DFT results

Compound; Symmetry; Case; Theory; Result; expt.
Heusler Cu₂ZrAl; -; compare: elements; DFT-PBE; "PBE-optimized volume 15.26 Å3/atom; formation energy (DFT-PBE) -0.367 eV/atom"; -
Y₂Te₃ (diyttrium tritelluride); R3̄m, rhombohedral; compare: structure; DFT-PBE; "PBE-optimized volume 36.85 Å3/atom; formation energy (DFT-PBE) -1.385 eV/atom"; -
YFeI; P6₃/mmc, hexagonal; compare: elements; DFT-PBE; "PBE-optimized volume 28.98 Å3/atom; formation energy (DFT-PBE) -0.723 eV/atom; maximum atomic magnetic moment (PBE) 1.43 μB"; -
Mg(ClO₄)₂ (anhydrous magnesium perchlorate); I4̄m2, tetragonal; compare: mixture; DFT-PBE; "PBE-optimized volume 12.71 Å3/atom; formation energy (DFT-PBE) -0.331 eV/atom"; "Mg(ClO4)2 (P21/c): formation enthalpy -135.97 kcal/mol (298 K); Mg(ClO4)2 (P21/c): volume 12.82 Å³/atom (296 K, diffraction)"